First-principles data

* Ni$_2$PbO$_4$ (nickel lead oxide) in Fd$\bar{3}$m: HSE12 volume 11.6 Å³/atom
* ScN$_2$H$_5$F$_2$ in P2$_1$/c: r²SCAN+rVV10 volume 8.8 Å³/atom
* XA-type CoFe$_2$Si: MACE-MPA-0 (machine-learned potential) volume 11.1 Å³/atom
* Mn2SiB2 in P4/mbm: r2SCAN meta-GGA volume 8.8 Å³/atom
* scheelite lutetium orthovanadate: BEEF-vdW volume 11.8 Å³/atom; vs measured: LuVO4 (I41/amd): volume = 12.80 Å³/atom (298 K, diffraction)
* KLiCuBr$_4$ (potassium lithium copper bromide) in P$\bar{1}$: r²SCAN+rVV10 volume 28.9 Å³/atom
* ZnGa2Se4 in Fd-3m, -4.5% uniaxial strain along [110]: N12 volume 21.1 Å³/atom
* V$_3$CS$_3$ in P2$_1$/m: r2SCAN meta-GGA volume 14.2 Å³/atom
* hexagonal molybdenum ditelluride: r²SCAN+rVV10 volume 25.8 Å³/atom; vs measured: volume = 24.96 Å³/atom (diffraction)
* Ru3Pd3Al2Ga4 in C2/m: r2SCAN meta-GGA volume 13.8 Å³/atom
* Ti$_2$PdN (titanium palladium nitride) in P6$_3$/mmc: r2SCAN meta-GGA volume 12.7 Å³/atom
* Ag5SbPON in P1, triclinic: r²SCAN+rVV10 volume 16.9 Å³/atom
* MoPt2S4Te2 in C2/m: DFT (PBEsol) (remark: doubtful: it relaxed to a cell whose proportions differ from the given one's by over 8%) volume 21.2 Å³/atom
* Fe3Ir4 in I4/mmm: r2SCAN meta-GGA volume 13.4 Å³/atom
* LaAu intermetallic in Pnma: MS2 volume 26.8 Å³/atom
* Fe21O23 in P1: r²SCAN+U volume 10.4 Å³/atom